Task: estimate the DFT (PBEsol) result for In$_{4}$Se$_{5}$S (Pm) (remark: doubtful).
Answer: total (electronic + ionic) dielectric constant 19.9

Q: What does r2SCAN meta-GGA give for Ca2Ce3PuN6 (#12)?
A: The size of the spin moment per cerium atom with spin-orbit interaction included is 0.42 Bohr magnetons, the size of the spin moment per plutonium atom with spin-orbit interaction included is 3.89 Bohr magnetons and the total spin moment M$_{spin}$ with spin–orbit coupling (SOC) is 5.82 μB per formula unit.

Task: estimate the r2SCAN meta-GGA result for Ti2CuZn5 (I4/mmm).
Answer: saturation magnetization 0.20 T and DOS spin polarization at E$_{F}$ 3 %

Task: estimate the r²SCAN+rVV10 result for C20H11Br2NO2 (P-1).
Answer: heat of formation -0.03 eV per atom

Q: What does r2SCAN meta-GGA give for the 193Ir Mössbauer parameters of CrIr$_{2}$Zn$_{2}$ (I4/mmm)?
A: The Ir isomer shift δ (vs. Ir metal) is 0.01 mm/s.

Task: estimate the PET-OMAD-S (machine-learned potential) result for PtRh$_{3}$Cu$_{2}$Al$_{6}$ (I4mm) (remark: doubtful: the cell and its end members may not have kept one structure).
Answer: alloy formation enthalpy from the P4/mmm parent compounds Rh$_{2}$CuAl$_{3}$ and Pt$_{2}$CuAl$_{3}$ 1.403 meV atom⁻¹

Q: What does HSE06+D3 give for C7H5N3O6 (P-1)?
A: The atomic volume is 10.5 Å3/atom.
In experiments on it, the volume is 10.99 Å³/atom (293 K, diffraction).

Q: What does r2SCAN meta-GGA give for Ba$_{3}$Cu$_{4}$Si$_{4}$ (C2/m)?
A: The ε′(633 nm) is -3.1 and the optical dielectric constant (imaginary part, 633 nm) is 12.

Q: What does r2SCAN meta-GGA give for Hf$_{2}$ZrCN$_{2}$(100) (Immm) (9.7 Å thick)?
A: The work function φ is 2.94 eV.

Task: estimate the PET-OMat-S+D3(BJ) (machine-learned potential) result for CuSi$_{2}$P$_{3}$ (Imm2).
Answer: shear modulus (VRH average) 52.27 GPa, Young's modulus (Voigt–Reuss–Hill average) 133.9 GPa, ν$_{H}$ 0.281, isotropic aggregate V$_{P}$ 7.143 km/s, polycrystalline transverse sound velocity 3.942 km/s and elastic Debye temperature θ$_{D}$ 503.8 K

Task: estimate the r2SCAN meta-GGA result for CdP$_{6}$N$_{12}$H$_{4}$ (Cmce).
Answer: energy above the convex hull 0.0 meV atom⁻¹, cohesive energy 4.33 eV per atom and calculated density 3.40 g/cm³

Task: estimate the r2SCAN meta-GGA result for CaZnOSe (P6$_{3}$mc) (remark: signs depend on the cell's orientation).
Answer: NLO coefficient d33 -6.44 pm/V and NLO coefficient d31 -2.17 pm/V

Q: What does r²SCAN+rVV10 give for InSn$_{2}$Sb (I$\bar{4}$2d)?
A: The theoretical SOC-corrected band gap is 0.00 eV.

Task: estimate the r²SCAN+rVV10 result for a film of P4/mmm PdHg(101) on Fm$\bar{3}$m HfO$_{2}$(111) (remark: this method failed a lab check: work of separation).
Answer: interface separation energy 0.62 J/m2

Q: What does r2SCAN meta-GGA give for a random solid solution of Sc$_{0.75}$Y$_{0.25}$Al$_{3}$ (Pm$\bar{3}$m)?
A: The atomic volume is 17.6 Å3/atom.

Task: estimate the r2SCAN meta-GGA result for NaPO$_{3}$NH$_{3}$ (P6$_{3}$).
Answer: slope of ω(P) for the highest-energy phonon -4.8 cm-1/GPa, mode Grüneisen parameter γ(ω$_{max}$) -0.06, lowest mode gamma of vibrations at 50 cm-1 or higher -0.13 and bulk modulus B 41 GPa

Task: estimate the PET-OMat-S (machine-learned potential) result for VCo$_{3}$S$_{4}$ (P$\bar{4}$3m).
Answer: min. optical phonon freq. at Γ (imag. as negative) 102.5 1/cm

Task: estimate the PBEsol0 result for CdHgSTe (Pmm2) (remark: doubtful: the run may have ended in a false, metastable or unconverged electronic or spin state).
Answer: theoretical VBM–CBM gap 0.17 eV

Q: What does r2SCAN meta-GGA give for V$_{5}$Mo$_{3}$ (Cmmm)?
A: The B$_{0}$ is 222 GPa.

Task: estimate the r2SCAN meta-GGA result for LaCo$_{4}$B$_{4}$ (P4$_{2}$/n).
Answer: calculated density 7.33 g/cm³ and cohesive energy 5.65 eV per atom

Task: estimate the DFT (PBEsol) result for Ta$_{3}$W$_{2}$Mo (Cmmm).
Answer: isotropic aggregate V$_{P}$ 4.787 km/s, polycrystalline transverse sound velocity 2.407 km/s and elastic Debye temperature θ$_{D}$ 315.9 K

Q: What does r²SCAN+U and HSE06 give for CaFe$_{4}$(PO$_{4}$)$_{4}$ (P1)?
A: The highest longitudinal-optic (LO) polar mode frequency is 1204 1/cm.

Task: estimate the r²SCAN+rVV10 with HSE06 band edges result for Fm$\bar{3}$m Pt(100) on Pnma PbCl$_{2}$(001), fit 3 (remark: this method failed a lab check: a barrier's change between two metals on one substrate).
Answer: n-type Schottky barrier 1.59 eV and p-type Schottky barrier 2.67 eV

Q: What does rVV10 give for a two-dimensional crystal of ScSb$_{5}$Se$_{6}$Te$_{3}$ (Cm) (2 ML)?
A: The theoretical VBM–CBM gap is 0.28 eV.

Q: What does HSE06 hybrid DFT give for an interstitial F atom paired with an interstitial F atom in alpha-quartz SiO$_{2}$ (P3$_{2}$21) (remark: shallow levels aren't counted)?
A: The most negative stable charge state is -2 e.

Q: What does HSE06 hybrid DFT give for Sn-site K paired with Sn-site Ga in alpha-SnO (remark: shallow levels aren't counted)?
A: The maximum stable defect charge q is 0 e and the most negative stable charge state is -2 e.

Task: estimate the r²SCAN+rVV10 result for BiSiTe$_{3}$ (P$\bar{3}$1m).
Answer: shear elastic modulus 13 GPa and modulus of elasticity in tension 32 GPa

Q: What does r²SCAN with HSE06 band edges give for an Y vacancy defect in CaFe2O4-type SrY$_{2}$O$_{4}$ (growth environment most conducive to this defect, lattice site 4c (0.08, 0.25, 0.39)) (remark: further charges may be stable)?
A: The formation energy with the Fermi level at midgap is 0.74 eV.

Q: What does r2SCAN meta-GGA give for Te$_{3}$Se$_{3}$ (R3)?
A: The theoretical VBM–CBM gap is 1.10 eV.
As measured, Se0.5Te0.5 (alloy, P3121) has an optical gap of 0.75 eV (approximate, nominal composition, optical absorption).

Task: estimate the r²SCAN with HSE06 band edges result for Mg-site Ce in inverse spinel MgGa$_{2}$O$_{4}$ (Imma) (remark: further charges may be stable).
Answer: charge-state transition level (+2/+1) referenced to the VBM 3.32 eV and charge-state transition level (+2/+1) under the CBM 1.23 eV

Task: estimate the r²SCAN with spin–orbit coupling result for triclinic RuP$_{4}$ (remark: The undoped crystal's own electrons and holes change the coefficient by 10 μV/K or more up to 10¹⁸ per cm³ at 900 K, and the second set's often at heavier doping and lower temperature too. Those values hang on the gap, and on giving electrons and holes the same relaxation time. r2SCAN usually makes a gap too narrow. HSE06 gives these bands a gap of 1.92 eV).
Answer: 900 K conductivity-to-relaxation-time ratio (undoped) 0.0042 ×10¹⁸ per Ω m s

Task: estimate the HSE06 with spin-orbit coupling where it matters, averaged at 300 K, over all directions result for Mg$_{2}$HgTe$_{3}$ (I$\bar{4}$m2).
Answer: direction-averaged hole mass from HSE06 0.71 mₑ